Compound & Symmetry & Case & Method & Remark & Result & measured \\
\hline
Fm-3m NiSi2(110) on F-43m GaSb(110) & - & - & r²SCAN+rVV10 & this method failed a lab check: work of separation & ideal work of separation (W_sep) 1.08 J/m^2 & - \\
Ti2RhPt9 & P4/mmm & - & r²SCAN & - & distance between the nearest titanium and platinum atoms 2.69 Å; minimum Pt–Pt interatomic distance 2.75 Å; distance between the nearest rhodium and platinum atoms 2.77 Å & - \\
YNi4Au8 & I4/mmm & - & r²SCAN & - & C11 239 GPa; C12 99.5 GPa; C13 104 GPa; C33 188 GPa; C44 33.5 GPa; C66 33.5 GPa & - \\
Ca2Ta2O7 (calcium pyrotantalate) & C2/m & Ta_i & HSE06 & - & (+2/+1) thermodynamic transition level above the valence band edge 4.15 eV; (+2/+1) thermodynamic transition level below the conduction band edge 2.10 eV; (+1/0) thermodynamic transition level above the valence band edge 4.40 eV; (+1/0) thermodynamic transition level below the conduction band edge 1.85 eV & - \\
RbVO(PO4) & P212121 & - & r²SCAN+U & - & C11 72.6 GPa; C12 18.9 GPa; C13 21.3 GPa; C22 50.6 GPa; C23 39.2 GPa; C33 60.2 GPa & - \\
Pd3Sb2S2 & I2_13 & Sb_S^{0}, 28-atom cell & rSCAN & - & average DOS within approximately ±0.4 eV of the Fermi level 0.333 states/eV per atom & - \\
Ga2GeO4F2 & Pnma & at 300 K & r²SCAN & - & lattice thermal conductivity along the a axis within a single 100 nm grain 6.1 W m-1 K-1; lattice thermal conductivity κL of an individual 100 nm crystallite along the b axis 6.2 W m-1 K-1; single-grain lattice thermal conductivity κl (c axis, 100 nm grain) 6.3 W m-1 K-1 & - \\
AgCr2S4 & C2/m & - & r²SCAN & - & silver 4d density of states at the Fermi energy per eV per silver atom 0.22; chromium 3d density of states at the Fermi energy per eV per chromium atom 0.39; sulfur 3p density of states at the Fermi energy per eV per sulfur atom 0.42 & - \\
Cd8S5Se2Te & P3m1 & - & PBEsol & - & cell volume per atom 26.7 Å^3/atom & - \\
V5MoAl2 & P-4m2 & - & r²SCAN & - & vanadium 3d density of states at the Fermi energy per eV per vanadium atom 1.11; molybdenum 4d density of states at the Fermi energy per eV per molybdenum atom 0.69; aluminum 3p density of states at the Fermi energy per eV per aluminum atom 0.19 & - \\
Y3GeO7 & C2221 & - & r²SCAN & - & K0 160 GPa & - \\
Pt3In2 & P6_3/mmc & -1% uniaxial strain along [1-100] & r²SCAN & - & a 5.581 Å; c-axis length 13.89 Å; crystallographic density Dx 14.35 g/cm³; avg. NN distance rNN 2.747 Å; d_min(In–first shell) 2.734 Å; longest In bond length in the first coordination shell 2.901 Å & unstrained Pt3In2 (hexagonal Pt3Tl2 type, P63/mmc): a = 5.576, c = 13.692 Å (300 K, x-ray powder diffraction) \\
Y4Au3Al & Pmm2 & - & r²SCAN & - & C44 44.5 GPa; C55 4.1 GPa; C66 49.9 GPa & - \\
AgCd2AlTe4 & I-42m & (102) face & r²SCAN+rVV10 & - & specific surface energy 0.42 J/m^2 & - \\
defect chalcopyrite cadmium aluminum sulfide & I-4 & - & r²SCAN shifted to the HSE06 gap & - & photon energy at which the direct absorption coefficient reaches 1 μm⁻¹ 4.05 eV; computed E_onset − Eg 0.11 eV; photon energy at which the direct absorption coefficient reaches 10 μm⁻¹ 4.87 eV; direct-transition absorption coefficient α(589 nm) 0.00 per μm; ideal solar cell efficiency for a 0.5 μm thick absorber with direct absorption only 0.0 % & - \\
Cr5O12 & Pbcn & (100) face, on: anion & r²SCAN+U & - & adsorption energy of atomic hydrogen on a surface anion -1.01 eV & - \\
BaAu2O4 & I4_1/a & V_O & r²SCAN with HSE06 band edges & - & E_ZPL (hole capture, initial charge -1) 2.24 eV; E_rel (h⁺ capture at q = -1) 0.37 eV; mean phonon energy Eph for capture of a hole by the -1 charge state 39 meV; lower bound to the Huang-Rhys S factor for hole capture at a centre in charge state -1 9.6; classical activation barrier to radiationless hole capture at a centre of charge -1 2.32 eV; PL band maximum ħω_max for radiative capture of a VBM hole in charge state -1 1.86 eV & - \\
Ca3Au4Si2 & C2/m & - & r²SCAN & - & colour parameter L* 82; CIELAB a* -1; b* coordinate in CIELAB colour space 5; C* (CIELAB color) 5 & - \\
BaUTiO6 & P21/c & (001) surface, ending in O over O and U & r²SCAN & - & position of filled surface states above the valence band edge 0.16 eV; direction-averaged surface stress (tensile positive) 0.1 N/m & - \\
CrCo3 & Pmmn & - & r²SCAN & - & ε1 at 633 nm -3.6; absorptive part ε2 of the complex permittivity for 633 nm light 42 & - \\
Sr2Lu2Cu2Se3S3 & Cm & +3% uniaxial strain along [010], other dimensions held & HSE06 & - & computed smallest valence-to-conduction band gap at the same k-point 2.389 eV & - \\
NiRuSn4 & I4/mcm & - & r²SCAN & - & ε1 at 633 nm 7.7; absorptive part ε2 of the complex permittivity for 633 nm light 17 & - \\
CuAu8Sn2 & Immm & - & r²SCAN & - & per-atom electron population of the occupied Sn(5p) states 2.7; occupied Sn 5p band center relative to the Fermi level -3.91 eV & - \\
AgBiP2S6 & P-1 & - & r²SCAN+rVV10 & without LO-TO splitting & highest-frequency Γ mode without LO–TO splitting 595 cm^-1 & - \\
InNbB2O6 & Pmn2_1 & - & r²SCAN & has imaginary modes; without LO-TO splitting & highest-frequency Γ mode without LO–TO splitting 1508 cm^-1 & - \\
Ni7Sn2SiP2 & I4/mmm & - & r²SCAN & - & nickel 3d density of states at the Fermi energy per eV per nickel atom 0.28; tin 5s density of states at the Fermi energy per eV per tin atom 0.071; tin 5p density of states at the Fermi energy per eV per tin atom 0.23; silicon 3p density of states at the Fermi energy per eV per silicon atom 0.17; phosphorus 3p density of states at the Fermi energy per eV per phosphorus atom 0.24 & - \\
Fe3Pt5 & Cmmm & - & r²SCAN & metallic, and in good metals electrons carry most of the heat & electronic thermal conductivity at 300 K from the Wiedemann–Franz law (PBEsol) 20 W m-1 K-1; Pugh's ductility index (B/G) 2.43; longitudinal sound velocity vL 4.64 km/s; transverse speed of sound 2.39 km/s; average sound velocity 2.68 km/s; θ_Debye 328 K; glass limit of κ_lat 0.89 W m-1 K-1 & - \\
AcOsH5 & Cmcm & - & r²SCAN shifted to the HSE06 gap & - & long-wavelength limit of the optical refractive index n∞ 2.53; ε_inf 6.38; refractive index at 589 nm 2.73; optical anisotropy Δn in the long-wavelength limit 0.244; optical anisotropy Δn (589 nm) 0.504; photon energy at which the direct absorption coefficient reaches 1 μm⁻¹ 2.64 eV & - \\
BaVO3Cl & Pnma & - & r²SCAN+rVV10 & - & computed E_gap 2.44 eV & - \\
Ag3MnF6 & P2_1/c & - & r²SCAN+U shifted to the HSE06 gap & - & n(589 nm) at 7° from the a axis 1.77; index of refraction along b at a wavelength of 589 nm 1.86; n(589 nm) nearly ⊥ ab 1.86 & - \\
Ta2IrS6 & C2/m & - & r²SCAN+rVV10 & - & C46 8.4 GPa & - \\
Cs3Cr2Cl9 & P6_3/mmc & - & r²SCAN+U+rVV10 & - & chromium electric field gradient (Vzz) -0.14 ×10²¹ V/m²; quadrupole asymmetry parameter for chromium 0.08; Cr quadrupolar coupling magnitude 0.507 MHz; highest Cr NQR frequency 0.254 MHz & - \\